compound; symmetry; system; method; remark; result; observed
W; Im-3m; Cd substituting for W, 1 in 32; r2SCAN meta-GGA; -; "lattice parameter a 3.175 angstrom; mean dopant-site bond length (CN = 8) 2.808 angstrom; per-atom volume change ΔV/V0 0.401 %"; -
hexagonal CuGaZr; P63/mmc; -; r2SCAN meta-GGA; -; "lattice parameter a 4.198 angstrom; unit cell dimension c 6.472 angstrom; density 7.547 g/cc; average nearest-neighbor distance 2.587 angstrom"; -
AgCu3Zn4; P4/mmm; Ga substituting for Cu (site 3 of 3), 1 in 12; r2SCAN meta-GGA; doubtful: the k-mesh, or the interpolation on it, may be too coarse; "lattice parameter a 3.835 angstrom; unit cell dimension c 7.285 angstrom"; -
monoclinic AsIn3S3; Cm; +4.5% uniaxial strain along [001]; HSE06 hybrid DFT; -; "lattice parameter a 13.71 angstrom; lattice parameter b 4.043 angstrom; unit cell dimension c 7.489 angstrom; density 4.182 g/cc; average nearest-neighbor distance 2.478 angstrom; shortest In–neighbor distance in the first coordination shell 2.398 angstrom"; -
orthorhombic O7SrV3; Pmmn; Fe_V (10-fold site), 8.33% Fe; HSE06 hybrid DFT; -; "lattice parameter a 5.295 angstrom; lattice parameter b 10.35 angstrom; unit cell dimension c 5.671 angstrom; mean nearest-neighbor distance dNN of the dopant site 1.706 angstrom; per-atom volume change ΔV/V0 0.917 %"; -
rhombohedral Ge3SeSn2Te4; R3m; -0.8% biaxial strain in the (11-20) plane; r2SCAN+rVV10; -; "lattice parameter a 4.212 angstrom; unit cell dimension c 54.04 angstrom; density 6.231 g/cc; average nearest-neighbor distance 2.858 angstrom; shortest Sn–neighbor distance in the first coordination shell 2.822 angstrom; maximum distance from Sn to its first-shell neighbors 3.245 angstrom"; -
Pt2In; P63/mmc; at 15 GPa; r2SCAN meta-GGA; -; "lattice parameter a 4.456 angstrom; unit cell dimension c 5.518 angstrom; density 17.67 g/cc; average nearest-neighbor distance 2.635 angstrom; shortest In–neighbor distance in the first coordination shell 2.573 angstrom; maximum distance from In to its first-shell neighbors 2.919 angstrom"; -
tetragonal BLaNNi; P4/nmm; -; r2SCAN meta-GGA; -; "lattice parameter a 3.751 angstrom; unit cell dimension c 7.362 angstrom; density 7.130 g/cc; average nearest-neighbor distance 1.890 angstrom; closest atom–atom distance 1.449 angstrom"; a = 3.72, c = 7.59 Å
hexagonal Fe3InSn2; P6/mmm; at 16 GPa; DFT (PBEsol); -; "lattice parameter a 5.075 angstrom; unit cell dimension c 4.187 angstrom; density 9.242 g/cc; average nearest-neighbor distance 2.543 angstrom; shortest In–neighbor distance in the first coordination shell 2.537 angstrom; maximum distance from In to its first-shell neighbors 2.537 angstrom"; -
tetragonal HfSiO4 (hafnium silicate); I41/amd; Al_Si, 25% Al; r2SCAN meta-GGA; -; "lattice parameter a 6.577 angstrom; unit cell dimension c 6.037 angstrom; mean dopant-site bond length (CN = 4) 1.734 angstrom; per-atom volume change ΔV/V0 1.842 %"; -
wolframite nickel tungstate; -; -; DFT (PBEsol); -; "lattice parameter a 4.524 angstrom; lattice parameter b 5.616 angstrom; unit cell dimension c 4.888 angstrom; ∠(a, c) 89.87 deg"; a = 4.599, b = 5.661, c = 4.907 Å (powder, on the paper's own axes)
orthorhombic PdSe2; Pbca; -; BEEF-vdW; -; "lattice parameter a 5.842 angstrom; lattice parameter b 5.989 angstrom; unit cell dimension c 8.353 angstrom"; a = 5.741, b = 5.866, c = 7.691 Å (powder, on the paper's own axes)